Calculations on CuRh2Se4 (C2/m) with r2SCAN yield an energy above hull of 83 meV/atom, a cohesive energy of 3.95 eV/atom, a states at Fermi level of 0.50 per eV per atom, an unenhanced Sommerfeld coefficient of 8.19 mJ/(mol K²) and a density of 7.43 g/cm³. Experiment gives CuRh2Se4 (Fd-3m) a Sommerfeld coefficient of 21.07 mJ/(mol K²) (at up to 6 K, from the heat capacity, on a polycrystal).
With r2SCAN, we obtain for ZrCoZnIn (F$\bar{4}$3m) an energy above hull of 121 meV/atom, a cohesive energy of 3.78 eV/atom, a states at Fermi level of 0.26 per eV per atom, an unenhanced Sommerfeld coefficient of 2.40 mJ/(mol K²) and a density of 8.31 g/cm³.
Calculations on AgTaS$_{3}$ (Cmcm) with r2SCAN yield a vibrational entropy (50 K) of 24.0 J/(mol K), a vibrational entropy (100 K) of 55.5 J/(mol K), a vibrational entropy (200 K) of 112.5 J/(mol K), a vibrational entropy (298 K) of 155.0 J/(mol K), a vibrational entropy (600 K) of 237.0 J/(mol K) and a vibrational entropy (1000 K) of 300.0 J/(mol K).
Calculations on Cu2Al3 with Pd on 2 of 8 Cu sites with r2SCAN yield a volume change on forming from the elements of 3.06 %, a heat of formation of -0.362 eV/atom and an energy above competing phases of -0.015 eV/atom.
Calculations on TbFe(CN)$_{6}$·4H$_{2}$O (Cmcm) with r2SCAN+rVV10 yield an isochoric heat capacity (50 K) of 75 J/(mol K), an isochoric heat capacity (100 K) of 174 J/(mol K), an isochoric heat capacity (200 K) of 315 J/(mol K), an isochoric heat capacity (298 K) of 390 J/(mol K), an isochoric heat capacity (600 K) of 484 J/(mol K) and an isochoric heat capacity (1000 K) of 541 J/(mol K).
With PBEsol+DMFT, we obtain for NbPd$_{2}$ (Fmmm) an electronic heat capacity coefficient γ of 6.192 mJ/(mol K²).
With PBEsol+DMFT, we obtain for B2 RhTi an electronic heat capacity coefficient γ of 7.960 mJ/(mol K²). When RhTi (phase not stated) is measured, the Sommerfeld coefficient is 4.92 mJ/(mol K²) (low-temperature specific heat).
Calculations on a-Ge–Te–Se–S (15 at.% Ge, 29 at.% Te, 16 at.% Se and 40 at.% S) with r2SCAN+rVV10 (remark: a learned potential made the glass) yield a vibrational entropy at 300 K of 4.71 k_B per atom and a zero-point energy of 31.6 meV/atom.
With r2SCAN, we obtain for Ti6FeNi5 (P2/m) an energy above hull of 50 meV/atom, a cohesive energy of 4.99 eV/atom, a states at Fermi level of 0.93 per eV per atom, an unenhanced Sommerfeld coefficient of 26.3 mJ/(mol K²) and a density of 6.60 g/cm³.
Calculations on Hf$_{2}$Co$_{6}$B (Fm$\bar{3}$m) with PBEsol+DMFT yield an electronic heat capacity coefficient γ of 34.902 mJ/(mol K²).
With PBEsol+DMFT, we obtain for the (10$\bar{1}$0) Ti$_{6}$MnP$_{2}$ surface (P$\bar{6}$2m) (5.9 Å film) an electronic heat capacity coefficient γ of 49.887 mJ/(mol K²).
Calculations on zinc-blende SiGe (F-43m) (at 4.5 GPa) with PBEsol yield a mean linear thermal expansion coefficient at 300 K of 2.480 10⁻⁶/K, a mean Grüneisen parameter at 300 K of 0.430, a heat capacity at constant pressure at 300 K of 42.44 J/(mol K) and an entropy at 298.15 K of 50.16 J/(mol K).